Simulation summary

1. Sc6V13C18 (R-3): r²SCAN mass density 5.14 g/cc, energy relative to competing phases 98 meV atom⁻¹, cohesive energy 6.55 eV per atom, electronic density of states at the Fermi level N(E_F) 0.36 per eV per atom
2. LaPtP (P63/mmc): r²SCAN mean Bader charge on lanthanum atoms 1.70 e, mean Bader charge on platinum atoms -0.95 e, mean Bader charge on phosphorus atoms -0.75 e
3. Sr3Ca3GeS8 (R-3m): SevenNet-0 (machine-learned potential) (remark: without LO-TO splitting) ω_max(Γ) 283 1/cm
4. A15 Ta3Au: r²SCAN K_0 214 GPa
5. BiAsO3 (P21/c): r2SCAN shifted to the HSE06 gap RI (long-wavelength limit) 2.20, electronic dielectric constant 4.86, refractive index n (λ = 589 nm) 2.30, static electronic birefringence 0.055, double refraction for 589 nm light 0.064, Abbe number (ν_d) 17
6. SrIrO4 (C2/c): r²SCAN K_0 74 GPa
7. Ca2SbS (R-3m), Mössbauer hyperfine parameters of 121Sb: r2SCAN+rVV10 Sb isomer shift δ (vs. InSb) -0.13 mm/s, electric quadrupole interaction parameter eQV_zz for antimony 13.02 mm/s, main component V_zz of the EFG tensor at Sb -29.7 ×10²¹ V/m², asymmetry parameter η of the Sb EFG tensor 0.00
8. Y4Te3Se2S2 (C2/m): HSE06 computed band gap E_g 2.08 eV
9. SrSi9 (R-3m): r²SCAN average volume per atom 21.2 Å³/atom
10. Ba2Mg3AlSn4 (P-4m2): r²SCAN plasma frequency 4.03 eV, root-mean-square Fermi velocity 9.65 ×10⁵ m/s, product of resistivity and mean free path 34.3 ×10⁻¹⁶ Ω m², min. plasma freq. 0.43 eV, max. plasma freq. 4.93 eV, electrical resistivity times electron mean free path (ρ·λ) for transport along the best axis 23.1 ×10⁻¹⁶ Ω m²
11. pentacopper silicide (Amm2): r²SCAN average volume per atom 11.6 Å³/atom
12. Cs3Ru2Cl9 (P63/mmc): r2SCAN+rVV10 shortest Ru–Cl bond length 2.34 Å, shortest Cs–Cl bond length 3.50 Å
13. Sn2TeS3 (C2/m), Al_Sn, site 4i at 0.25 0 0.5: r2SCAN+rVV10 with HSE06 band edges PL band width W(300 K) for electron capture by the 0 state 0.30 eV
14. Cs2Au2VTe4 (C222): r2SCAN+rVV10 magnetic moment at the V site 1.48 μ_B, magnetic moment at the Te site -0.07 μ_B
15. WAlO4 (Cmmm), -3% uniaxial strain along [001]: PET-OMat-S (machine-learned potential) (remark: doubtful: it relaxed to a cell whose proportions differ from the given one's by over 8%; without LO-TO splitting) ω_max(Γ) 834 1/cm
16. CsMnSeBr6 (P1): r2SCAN+U+rVV10 hole mass along an axis tilted 10° from [101] 1.4 m₀, hole mass along an axis tilted 14° from [10−1] 9.2 m₀, hole effective mass m_h* at 2° from the b* axis 35 m₀
17. B2 CoFe (Pm-3m): PBEsol average volume per atom 11.1 Å³/atom [experiment: volume = 11.66 Å³/atom (diffraction)]
18. NbMoAgAl5 (Pmm2): MACE-MPA-0 (machine-learned potential) (remark: without LO-TO splitting) ω_max(Γ) 371 1/cm
19. Y2OS2 (P21/c), V_S^{0}, site 4e at 0.42 0.22 0.47, S-rich: r²SCAN unrelaxed defect formation energy 4.78 eV, Δμ_tot 0.0 μ_B
20. LaCr2SiGeC (P4mm): HSE06 average volume per atom 15.5 Å³/atom
21. NaVI4 (P-1): r2SCAN+U+rVV10 ΔE_hull 40 meV atom⁻¹, mass density 4.63 g/cc, formation energy with SOC -0.826 eV per atom
22. La2CdO2S2 (P42/nmc): r²SCAN ΔE_hull 26 meV atom⁻¹, cohesive energy 5.61 eV per atom, mass density 5.56 g/cc
23. Cu2Th2O7 (Fd-3m): r2SCAN+U K_0 167 GPa
24. Y8Ti (I4/mmm): PET-MAD-S 1.6 (machine-learned potential) K_0 39 GPa